Computed values

Compound  Space group  experiment  Method  Bulk elastic modulus [GPa]
zinc fluoroborate  No. 15  -  r²SCAN+rVV10  13
B2 TiCo  No. 221  bulk modulus = 154 GPa  B3LYP  144
ordered Mg0.5Zn0.5Se  No. 160  -  SevenNet-l3i5 (machine-learned potential)  47
TiMnIr2  P4/mmm  -  r²SCAN  234
As2 Ba2 Cu1 O8  No. 2  -  r²SCAN  58
Zr-Rh compound ZrRh5  No. 65  -  r²SCAN  241
Co-Ni-Ga compound CoNi2Ga  No. 123  -  MACE-MPA-0 (machine-learned potential)  168
BeCd2ZnTe4  R3m  -  GGA-PBEsol  46
Sc3ON2  C2/m  -  r²SCAN  206
lutetium manganese germanide LuMn6Ge6  No. 191  -  r²SCAN  137
magnesium zinc titanium oxide MgZnTi2O6  No. 15  -  r²SCAN  115
Mn3Cu4Si  P-6m2  -  r²SCAN  119
calcium zinc oxide CaZn4O5  No. 139  -  MACE-MPA-0 (machine-learned potential)  140
Ge1 S4 Sc5  No. 87  -  r²SCAN  98
Ho2O2S  P-3m1  -  r²SCAN  134
Ba-Zn-In compound Ba4ZnIn3  No. 123  -  r²SCAN  24
Mn3TiO8  P63mc  -  r²SCAN+U  149
Sr3CaHf4O12  Pm  -  r²SCAN  167
barium pentatitanate  No. 14  -  r²SCAN+U  141
barium strontium iridium nitride BaSrIr2N2  No. 115  -  r²SCAN  116
rhodium gallium bromide RhGaBr6  No. 5  -  rVV10  23
Ba-Ni compound BaNi3  No. 194  -  PET-OMat-S (machine-learned potential)  67
erbium palladium silicide ErPd2Si2  No. 139  -  r²SCAN  145
B1 hafnium mononitride  -  bulk modulus = 306 GPa (rock salt, from single-crystal elastic constants)  rev-vdW-DF2  280